1. Ga2 La1 Pt2 Zn1 (P-3m1): r2SCAN N(EF) 0.50 per eV per atom
2. Bi1 S4 Tl5 (C2/m): r2SCAN+rVV10 bulk-to-shear modulus ratio 2.01, longitudinal elastic wave velocity (vl) 2.37 km s⁻¹, transverse wave speed cT 1.29 km s⁻¹, average sound speed v_avg 1.44 km s⁻¹, Debye temp. 141 K, amorphous limit of the lattice thermal conductivity 0.30 W/(m·K)
3. Be4 Na10 O17 Si4 (P-43m): GW (G₀W₀@r2SCAN) calculated minimum direct band gap 8.19 eV, Z factor at the valence band edge 0.81, Z(CBM) 0.88
4. hexagonal MoSe2(0001)/tetragonal BaTiO3(100) interface: r2SCAN+rVV10 interfacial work of separation 0.509 J m⁻², shortest interfacial contact distance 2.94 Å, interfacial dipole -0.373 eV
5. Hf3Pd2PtGa3 (P-6): r2SCAN plasma frequency ωp 1.69 eV, √⟨v_F²⟩ 2.18 ×10⁵ m/s, ρ0 × λ 42.7 ×10⁻¹⁶ Ω m², minimum plasma frequency 1.13 eV, maximum plasma energy ħω_p 2.46 eV, resistivity × MFP along the best axis 23.6 ×10⁻¹⁶ Ω m²
6. zirconium titanate (C2/m): r2SCAN calculated energy band gap 3.57 eV; vs experiment: ZrTiO4 (alloy, Pbcn): band gap = 3.65 eV (diffuse reflectance at room temperature)
7. alpha-Al2O3 (R-3c), C on Al's site next to Zn on Al's site: r2SCAN metastable ε(4-/5-) − Ev 6.37 eV
8. Ca2(CN2)F2 (P-3m1), at 300 K: r2SCAN phonon thermal conductivity along the a axis 8.4 W/(m·K), κL,b 8.4 W/(m·K), κL along c 4.8 W/(m·K)
9. BaCuCr2O8 (P-1): r2SCAN+U nearest-neighbour Cr–O distance 1.62 Å, nearest-neighbour Cu–O distance 1.96 Å, nearest-neighbour Ba–O distance 2.88 Å
10. Co1 Sn4 (P4/mmm): r2SCAN C11 123 GPa, C12 56.0 GPa, C13 20.7 GPa, C33 180 GPa, C44 32.5 GPa, C66 42.3 GPa
11. Al2 Ni1 Pt1 (P4/mmm): r2SCAN average Bader charge of Ni -1.72 e, average Bader charge of Pt -2.21 e, average Bader charge of Al 1.97 e
12. In4 Pd1 Y1 (Cmcm): r2SCAN average Bader charge of Y 1.62 e, average Bader charge of Pd -1.10 e, average Bader charge of In -0.13 e
13. Ag15 Al16 In1 S24 Te8 (P1): HSEsol calculated band gap with SOC 1.77 eV, theoretical density 4.48 g/cm^3, formation energy ΔEcp relative to the most competing phases 84 meV atom⁻¹
14. niobia (P212121), at 300 K: r2SCAN κL along a in a single 100 nm grain 2.6 W/(m·K), intragrain lattice thermal conductivity along b for a grain size of 100 nm 1.8 W/(m·K), intragrain lattice thermal conductivity along c for a grain size of 100 nm 2.2 W/(m·K)
15. Al1 Au3 Zn2 (Cmmm): r2SCAN V/N 15.7 Å^3/atom
16. Cu3 Ni1 (P4/mmm), neutral nickel-on-copper antisite defect (Ni_Cu) (next to 12 Cu), 32-atom cell: r2SCAN+rVV10 density of electronic states g(E) within roughly 0.4 eV on either side of the Fermi level 0.750 states/eV per atom